1. HoRbCl₄ [P2/c]: DFT-r2SCAN volume 34.5 Å³ per atom
2. ScS [P6₃/mmc]: DFT-r2SCAN volume 18.0 Å³ per atom; vs experiment: ScS (Fm-3m): volume = 17.23 Å³/atom (diffraction)
3. RhInSn [F-43m]: DFT-r2SCAN volume 21.0 Å³ per atom
4. AsPSe₃ [R3]: DFT-r2SCAN volume 25.3 Å³ per atom
5. Na₃AsO₂S₂ [Cm]: r2SCAN+rVV10 volume 18.8 Å³ per atom
6. hexagonal GaN, biaxially strained by +1.6% in the (112̄0) plane: PBE+D3 volume 11.8 Å³ per atom; vs experiment: unstrained GaN (P63mc): volume = 11.52 Å³/atom (diffraction)
7. AlAgSiTe₄ [Pc]: DFT-r2SCAN volume 31.8 Å³ per atom
8. hexagonal close-packed Tc: PET-OMAD-S (machine-learned potential) volume 14.0 Å³ per atom; vs experiment: volume = 14.30 Å³/atom (diffraction)
9. half-Heusler HfNiSn [F-43m]: DFT-PBEsol volume 18.3 Å³ per atom; vs experiment: volume = 18.77 Å³/atom (diffraction)
10. W₂Nb [I4/mmm]: rev-vdW-DF2 volume 16.6 Å³ per atom
11. Si₂P₂Se [Imm2]: r2SCANh volume 21.2 Å³ per atom
12. LaInBr4 [I41/amd]: optB86b-vdW volume 33.3 Å³ per atom
13. Y₂PSe [P4/mmm]: DFT-r2SCAN volume 23.3 Å³ per atom
14. CoF3 [Ibam]: r2SCAN+U volume 13.3 Å³ per atom; vs experiment: CoF3 (R-3c): volume = 12.09 Å³/atom (diffraction)
15. Cd₃ZnSe₄ [Cm]: Stillinger-Weber (force field) volume 26.4 Å³ per atom
16. SnTiBa₂O₆ [R3̄m]: DFT-r2SCAN volume 13.4 Å³ per atom
17. Cs2AuN3 [P4/mbm]: r2SCAN+rVV10 volume 26.4 Å³ per atom
18. rock salt ZnO [Fm3̄m], under 12 GPa pressure: DFT-PBEsol volume 9.2 Å³ per atom; vs experiment: ZnO (P63mc) at ambient pressure: volume = 11.90 Å³/atom (298 K, diffraction)
19. LuNaO₂ [R3̄m]: DFT-r2SCAN volume 13.1 Å³ per atom
20. antifluorite Li₂S, under 20 GPa pressure: WC volume 11.7 Å³ per atom; vs experiment: Li2S (Fm-3m) at ambient pressure: volume = 15.62 Å³/atom (diffraction)
21. wurtzite SiC, biaxially strained by -0.8% in the (0001) plane: PET-OMat-S (machine-learned potential) volume 10.3 Å³ per atom; vs experiment: unstrained SiC (P63mc): volume = 10.34 Å³/atom (diffraction)
22. La2CuGaO6 [C2/m]: DFT-r2SCAN volume 11.7 Å³ per atom
23. Th₂SiAs [P4/mmm]: DFT-r2SCAN volume 27.5 Å³ per atom
24. Ir₂CoFe [P2/m]: DFT-r2SCAN volume 13.1 Å³ per atom
25. Ag₂HoSi₂ [I4/mmm]: DFT-r2SCAN volume 18.2 Å³ per atom
26. Ni₃Ba₆N [P3̄m1]: DFT-r2SCAN volume 36.9 Å³ per atom
27. HgCdTe₂ [P3m1]: DFT-PBE volume 36.6 Å³ per atom
28. Cs2Co2O5 [Aea2]: r2SCAN+U volume 21.5 Å³ per atom
29. fluorite-type Al₂Pt, under 4.5 GPa pressure: PET-OMat-S (machine-learned potential) volume 17.0 Å³ per atom; vs experiment: Al2Pt (Fm-3m) at ambient pressure: volume = 17.20 Å³/atom (diffraction)
30. AlInP₂ [P3m1], biaxially strained by -3% in the (0001) plane: DFT-PBE volume 22.4 Å³ per atom
31. Hg5Re2O10 [P21/c]: r2SCAN+rVV10 volume 17.1 Å³ per atom
32. MgZn4CdO6 [C2]: DFT-PBEsol volume 12.5 Å³ per atom